Al2PTaO8 (Cmmm) by SevenNet-l3i5 (machine-learned potential) -> min. optical phonon freq. at Γ (imag. as negative) 48.55 1/cm
Zr₃Mo₃N₄ (R32) by PET-OMAD-S (machine-learned potential) -> min. optical phonon freq. at Γ (imag. as negative) 135.5 1/cm
scheelite-type LuVO4 (I41/a) by DFT-r2SCAN -> min. optical phonon freq. at Γ (imag. as negative) 113.8 1/cm, direction-averaged lattice contribution to the thermal conductivity at 300 K 6.189 W/(m·K), lattice thermal conductivity κ⊥ (normal to c) at 300 K 6.625 W/(m·K), lattice thermal conductivity κL along c at 300 K 5.318 W/(m·K), average lattice thermal conductivity of the isotopically pure crystal at 300 K 6.192 W/(m·K) [observed: LuVO4 (I41/amd): thermal conductivity 7.5 W/(m K) (single crystal, along a, undoped, approximate literature average); LuVO4 (zircon type, I41/amd): thermal conductivity 9.77 W/(m K) (along c)]
W3Ta8Mo (Immm), at 8 GPa by PET-OMAD-S (machine-learned potential) -> min. optical phonon freq. at Γ (imag. as negative) 87.84 1/cm
GaMg2Ge (R3m) by DFT-PBEsol -> min. optical phonon freq. at Γ (imag. as negative) 95.37 1/cm
CaNiAlSi₂ (I4̄m2) by DFT-r2SCAN -> min. optical phonon freq. at Γ (imag. as negative) 114.4 1/cm
MgZn₅S₄Se₂ (P3m1) by DFT-r2SCAN -> min. optical phonon freq. at Γ (imag. as negative) 33.56 1/cm, direction-averaged lattice contribution to the thermal conductivity at 300 K 13.05 W/(m·K), lattice thermal conductivity κ⊥ (normal to c) at 300 K 15.01 W/(m·K), average lattice thermal conductivity of the isotopically pure crystal at 300 K 13.67 W/(m·K)
Ga3AlP2Sb2 (R3m) by vdW-DF2 -> min. optical phonon freq. at Γ (imag. as negative) 41.82 1/cm
3R graphite (C), at 2 GPa by rev-vdW-DF2 -> min. optical phonon freq. at Γ (imag. as negative) 850.2 1/cm
Ni₂CuAl₃ (Cmmm) by DFT-r2SCAN -> min. optical phonon freq. at Γ (imag. as negative) 86.76 1/cm
NbPd₂Al (P4/mmm), at 2 GPa by DFT-r2SCAN -> min. optical phonon freq. at Γ (imag. as negative) 117.3 1/cm
RbAlPH (P6₃mc) by DFT-r2SCAN -> min. optical phonon freq. at Γ (imag. as negative) 63.37 1/cm, average ε∞ 4.891, long-wavelength index of refraction (isotropic average) 2.212, birefringence (ne − no) -0.323
InGa₅BAs₇ (R3m), -1.5% uniaxial strain along [0001] by PET-OMAD-S+D3(BJ) (machine-learned potential) -> min. optical phonon freq. at Γ (imag. as negative) 29.85 1/cm
CaPt3ZnAl (P2/m) by PET-OMat-S (machine-learned potential) -> min. optical phonon freq. at Γ (imag. as negative) 53.37 1/cm
CsRb5Au2Br4 (C2/m), -1.5% biaxial strain in the (001) plane, other dimensions held by r2SCAN+D4 -> min. optical phonon freq. at Γ (imag. as negative) 32.35 1/cm, average ε∞ 2.857, long-wavelength index of refraction (isotropic average) 1.690
Y₂S₂Se (Immm), on the lattice of Sc2S2Se by DFT-PBEsol -> min. optical phonon freq. at Γ (imag. as negative) 26.41 1/cm, average ε∞ 8.643, long-wavelength index of refraction (isotropic average) 2.940
Cs₂ZrCl₆ (P3̄m1), +0.5% uniaxial strain along [1-100] by PET-OMAD-S (machine-learned potential) -> min. optical phonon freq. at Γ (imag. as negative) 41.69 1/cm
Se (P3₁21) by rev-vdW-DF2 -> min. optical phonon freq. at Γ (imag. as negative) 121.9 1/cm, direction-averaged lattice contribution to the thermal conductivity at 300 K 2.908 W/(m·K), lattice thermal conductivity κ⊥ (normal to c) at 300 K 1.735 W/(m·K), lattice thermal conductivity κL along c at 300 K 5.256 W/(m·K), average lattice thermal conductivity of the isotopically pure crystal at 300 K 2.967 W/(m·K) [observed: thermal conductivity 2.04 W/(m K) (300 K), thermal conductivity 1.31 W/(m K) (gray, in the basal plane, 300 K), thermal conductivity 4.52 W/(m K) (along c, 300 K, compiled reference value)]
SiSn (Cm), at 6 GPa by PET-OMat-S (machine-learned potential) -> min. optical phonon freq. at Γ (imag. as negative) 42.75 1/cm
Mg₃Y₃AgZn₂ (P6̄2m) by DFT-PBEsol -> min. optical phonon freq. at Γ (imag. as negative) 88.46 1/cm
Ca₃SiO (Imma), -3.6% uniaxial strain along [010] by PET-MAD-S 1.6 (machine-learned potential) -> min. optical phonon freq. at Γ (imag. as negative) 28.95 1/cm
LaLiSTe (R3̄m), +1.5% biaxial strain in the (10-10) plane by BEEF-vdW -> min. optical phonon freq. at Γ (imag. as negative) 45.81 1/cm
BaCu₂Si (P6₃/mmc) by MACE-MPA-0 (machine-learned potential) -> min. optical phonon freq. at Γ (imag. as negative) 39.32 1/cm
In₄Sb₃Bi (P4̄3m), +1.5% biaxial strain in the (001) plane by MACE-MPA-0 (machine-learned potential) -> min. optical phonon freq. at Γ (imag. as negative) 38.40 1/cm